At the DFT-r2SCAN level, CaLaPtGa in Amm2 shows a calculated band gap with spin-orbit coupling of 0.00 eV.
At the DFT-r2SCAN level, alpha-Ga4GeO8 in C2/m shows a volume of 10.8 Å³/atom. In experiments on it, the volume is 10.84 Å³/atom (diffraction).
At the r2SCAN+rVV10 level, Bi2 O1 S2 in C2/m shows an exfoliation energy of 27.5 meV/Å², an exfoliation energy of 119 meV/atom and a layer ionisation energy of 5.49 eV.
According to DFT-HSE06, a Pt substitutional on Li (Pt_Li) (next to 1 As, 3 Li and 2 Sb) in As1 Cs2 Li4 Sb1 in Pmm2 (1 out of 16) (remark: doubtful) has a calculated widest gap near the Fermi level of 0.304 eV and a net spin moment of the cell of 1 μB.
According to DFT-PBEsol, LaTiP2 in R-3m has a density of states within about 0.2 eV of the Fermi level of 0.540 states/eV per atom and a mean Fermi velocity of 4.205 10⁵ m/s.
According to HSE06 + spin-orbit coupling, n-type conduction in Ag2 Se1 in Pnma has a highest power factor over relaxation time (300 K) of 3.8 ×10¹⁰ W/(m K² s), a highest power factor over relaxation time (600 K) of 8.2 ×10¹⁰ W/(m K² s) and a highest power factor over relaxation time (900 K) of 13 ×10¹⁰ W/(m K² s).
At the evGW@r2SCAN level, C4H12I4N2 in P-1 shows a calculated smallest direct gap of 4.583 eV.
According to r2SCAN+U shifted to the HSE06 gap, La1 Mn1 O6 Sr1 Ti1 in P1 has an onset of direct absorption at 1 per μm of 2.82 eV, a calculated onset above band gap of 0.07 eV, an onset of direct absorption at 10 per μm of 3.14 eV, a direct absorption at 589 nm of 0.00 per μm and an efficiency of an ideal solar cell 0.5 μm thick by direct absorption of 6.5 %.
At the DFT-PBEsol level, C5 Ge1 Sn2 in Pm shows a lowest optical phonon at the zone centre (negative if imaginary) of 46.60 cm⁻¹.
At the DFT-r2SCAN level, Co1 Cu2 O7 Sr2 Y1 in Fmmm shows a mean spins with what they induce (Cu) of 0.63 μB and a mean spins with what they induce (Co) of 3.95 μB.
At the DFT-PBEsol level, Ag1 Bi1 O4 Zn1 in I-4 (remark: without LO-TO splitting) shows a highest zone-center phonon of 535 cm-1.
At the r2SCAN+rVV10 level, ordered Cs0.5Li0.5Cl in C2/c shows a mean phonon frequency (Cs) of 54 cm-1, a mean phonon frequency (Li) of 357 cm-1 and a mean phonon frequency (Cl) of 130 cm-1.
According to r2SCAN+rVV10, Br4 I1 In1 in C2/c has a quadrupole coupling size (I) of 2908 MHz and a highest NQR line (I) of 872 MHz.
At the r2SCAN + spin-orbit coupling level, valence-band holes in O3 Pb1 Zr1 in Amm2 shows a Seebeck coefficient at 900 K (doping 1e+18 per cm³) of 674 μV/K, a Seebeck coefficient at 900 K (doping 1e+19 per cm³) of 478 μV/K, a Seebeck coefficient at 900 K (doping 1e+20 per cm³) of 295 μV/K and a Seebeck coefficient at 900 K (doping 1e+21 per cm³) of 170 μV/K.
According to r2SCAN+rVV10, P4/nmm LaOF(101) on R-3m RbHoS2(0001) has a work of separation of 0.23 J/m², a shortest distance across of 3.08 Å and an interface dipole of 0.60 eV.
According to DFT-r2SCAN, Cd1 Pd2 Pr2 in P4/mbm has a nearest neighbours (Pd–Pd) of 2.80 Å, a nearest neighbours (Pr–Pd) of 2.95 Å and a nearest neighbours (Pd–Cd) of 3.08 Å.
According to DFT-r2SCAN, As1 Ru1 Sb1 in P2_1/c has an energy above hull of 20 meV/atom, a cohesive energy of 4.25 eV/atom, a density of 8.62 g/cm³ and a formation energy with spin-orbit coupling of -0.347 eV/atom. As measured, As1 Ru1 Sb1 (loellingite, Pnnm) has a density of 8.45 g/cm³ (298 K).
According to r2SCAN+rVV10, the (10-10) surface of MgReCN in P63mc has a work function of 4.29 eV.
According to DFT-r2SCAN, CaYAl3O7 in P21 (remark: signs depend on the cell's orientation) has a Pockels coefficient (r12) of -0.06 pm/V and a Pockels coefficient (r61) of 0.03 pm/V.
According to DFT-PBEsol, O7 Sb4 in P-1 has a lowest optical phonon at the zone centre (negative if imaginary) of 51.11 cm⁻¹, a mean electronic relative permittivity of 5.558 and a long-wavelength refractive index (mean over directions) of 2.357.
According to DFT-r2SCAN, Ca1 Cl1 Cu1 O3 Sm1 in P4/nmm (300 K) has a median free path (heat carriers) of 4.1 nm, a median speed (heat carriers) of 2.7 km/s and a median lifetime (heat carriers) of 2.1 ps.
According to DFT-r2SCAN, LaWN3 in Amm2 has an interband onset of 0.41 eV, a sunlight absorbed by an opaque piece of 68 %, a daylight through a 10 nm film of 57 %, a width of hyperbolic range of 0.00 eV and a mean interband ε2 from 800 to 2500 nm of 4.4.
At the DFT-r2SCAN level, Be1 S1 in P4_2/mnm (600 K) shows a cubic forces at classical thermal displacements percent of harmonic of 24, a four phonon percent of heat carrying phonons scattering of 11 and a tunnelling percent of conductivity of 1.
According to r2SCAN+rVV10, Sn1 Sr2 Te4 in Ama2 has a shear modulus of 12.6 GPa, a Young's modulus of 32.3 GPa, a Poisson ratio of 0.28, a density of 5.17 g/cm³, a hydrostatic bulk modulus of 23.8 GPa and a universal anisotropy index of 0.22.
At the DFT-r2SCAN level, Ag1 Pd8 Zn2 (100) in C2/m (13.1 Å thick) shows a work function of 4.71 eV.
At the PET-OMat-S (machine-learned potential) level, Cu4 N12 O1 P6 in I-43m shows a lowest optical phonon at the zone centre (negative if imaginary) of 120.8 cm⁻¹.
According to DFT-r2SCAN, Al2 Ge1 Zr1 in I4/mmm has a volume of 17.3 Å³/atom.
At the DFT-PBEsol level, Sb2 Se2 Te1 in R3m shows a calculated band gap of 0.44 eV.
At the DFT-r2SCAN level, CaRuF6 in P312 shows an energy above hull of 0.0 meV/atom, a cohesive energy of 4.54 eV/atom and a density of 3.65 g/cm³.
According to PBEsol+D3, As1 Na2 P1 Zn2 in P-4m2 (remark: doubtful: the gap is so narrow that the bands may be inverted) has a hole mass (harmonic mean over directions) of 0.058 m_e.
At the DFT-r2SCAN level, N2 O3 Sc8 in R-3m (non-spin-polarized) shows a density of 3.96 g/cm³, a cohesive energy of 5.98 eV/atom and a states at Fermi level of 0.461 per eV per atom.
According to r2SCAN with HSE06 band edges, the Pr vacancy (V_Pr) in Ga2 O9 Pr4 in P2_1/c (reduced coordinates (0.17, 0.62, 0.57), position 4e) (remark: further charges may be stable; 4f levels left out) has a transition level above valence band (+2/+1) of 1.16 eV, a transition level below conduction band (+2/+1) of 4.00 eV, a transition level above valence band (+1/0) of 1.36 eV, a transition level below conduction band (+1/0) of 3.80 eV, a transition level above valence band (0/-1) of 1.77 eV and a transition level below conduction band (0/-1) of 3.39 eV.